First-principles data

According to GGA-PBEsol, Na6CrFeSi2C2O14 (Pm) (remark: not the ground state) has a largest spin moment on one atom of 3.848 μB.

At the r²SCAN level, perovskite KNiF3 (Pm-3m) (+1.5% biaxial strain in the (001) plane) shows a largest spin moment on one atom of 1.709 μB, an energy relative to the unstrained cell of 2.786 meV/atom and a mean in-plane stress, positive in tension of 2.709 GPa. Experimentally, unstrained KNiF3 (perovskite, Pm-3m) has an ordered moment of 2.2 μB (for Ni).

According to r²SCAN, F6HgRh (R-3) has a largest spin moment on one atom of 0.643 μB.

According to PBEsol+SOC, F34Fe7Sn7 (C2/m) (remark: not the ground state) has a largest spin moment on one atom of 4.114 μB and a largest orbital moment on one atom, in size of 0.110 μB.

At the HISS level, Sn4Te10V (P-3m1) shows a largest spin moment on one atom of 2.262 μB.

At the HSE06+D3(BJ) level, Se4Te2V3 (P3m1) (spins ferromagnetic) shows a largest spin moment on one atom of 1.490 μB.

At the r2SCANh level, RbCrS2 (C2/c) (on the lattice of RbCrSe2) shows a largest spin moment on one atom of 2.780 μB.

At the HSE level, bismuth at the magnesium position in Br4Li2Mg (Cmmm) (1 in 8) (remark: doubtful: differences from other cells or methods may come from unequal k-meshes, smearings or other settings) shows a largest spin moment on one atom of 0.426 μB.

At the HSE level, F6MnTl2 (P-3m1) shows a largest spin moment on one atom of 2.877 μB.

At the HSE level, MnCuS2 (R-3m) shows a largest spin moment on one atom of 2.099 μB.

At the r²SCAN level, Au2Co2TeO6 (C2/m) (+4.5% biaxial strain in the (010) plane) shows a largest spin moment on one atom of 2.672 μB and a mean in-plane stress, positive in tension of 8.679 GPa.

At the GGA-PBEsol level, the (010) Fe2Nb2O7 surface (C2/m) (4.0 Å film) shows a largest spin moment on one atom of 3.314 μB.

At the HSE level, Ca2FeN2 (C2/m) (remark: not the ground state) shows a largest spin moment on one atom of 2.654 μB.

At the r²SCAN level, O3VY (Pnma) shows a largest spin moment on one atom of 1.617 μB. Experiment gives it an ordered moment of 1.6 μB (distorted perovskite, below 71 K, for V, neutron scattering).

According to BEEF-vdW, Cu2O10P2U (C2/m) (+3% biaxial strain in the (010) plane) has a largest spin moment on one atom of 0.614 μB.

At the TASK level, phosphorus at the sulfur position (next to 2 Cu and 1 V) in Cu2RbS4V (Ama2) (1 in 16) (remark: doubtful: the result may have an error that comes from the set-up or the analysis) shows a largest spin moment on one atom of 0.219 μB.

According to HSE, MoSe8Ti4 (C2/m) has a largest spin moment on one atom of 1.909 μB.

At the r2SCAN+rVV10 level, FeHO2 (P1) shows a largest spin moment on one atom of 3.945 μB. In experiments on FeHO2 (Pnma), the ordered moment is 3.64 μB (for Fe, at 65 K, by neutron diffraction, on a powder).

According to LDA, SrMnSO6 (P312) has a largest spin moment on one atom of 2.579 μB, a magnetocrystalline anisotropy (positive for an easy axis) of 0.019 meV/atom, a magnetocrystalline anisotropy per volume (positive for an easy axis) of 0.255 MJ/m³ and an orbital moment of the most magnetic element of -0.010 μB.

According to r²SCAN, a sheet of MnPdO4 has a largest spin moment on one atom of 2.717 μB.

At the r²SCAN level, GaRhTiV (F-43m) shows a largest spin moment on one atom of 2.423 μB.

According to HSE, FeO (P6_3mc) (on the lattice of CoO) has a largest spin moment on one atom of 3.695 μB. Experimentally, FeO (Fm-3m) has an ordered moment of 4.03 μB (for Fe, for the composition Fe₀.₉₉O, at 8 K, by neutron diffraction, on a powder).

According to GGA-PBEsol, Mg2MnN4Zr (P2/m) has a largest spin moment on one atom of 2.688 μB.

At the vdW-DF2 level, CsNdO2 (R-3m) (at 8 GPa) (remark: doubtful: the cell isn't fully relaxed) shows a largest spin moment on one atom of 2.846 μB.

At the r²SCAN level, NiO3Zr (R-3) shows a largest spin moment on one atom of 1.687 μB.

According to PBE+U, Mg4Fe6MoO16 (Fmm2) has a largest spin moment on one atom of 4.210 μB.

At the GGA-PBEsol level, CdMnS2 (Cm) (-1% biaxial strain in the (100) plane) shows a largest spin moment on one atom of 4.073 μB, an energy relative to the unstrained cell of 1.381 meV/atom and a mean in-plane stress, positive in tension of -0.934 GPa.

At the B1WC level, AlAs4GaInV (Pm) shows a largest spin moment on one atom of 1.971 μB.

According to GGA-PBEsol, MoSe2TaTe2 (P3m1) (remark: doubtful) has a largest spin moment on one atom of 0.000 μB.

According to optPBE-vdW, Cl5CrFLa (I4mm) has a largest spin moment on one atom of 2.800 μB.

At the optB86b-vdW+U level, CoNb2O6 (P4_2/mnm) shows a largest spin moment on one atom of 2.707 μB.

According to HSE, CdMnSSe (Pmm2) (spins ferromagnetic) has a largest spin moment on one atom of 4.503 μB.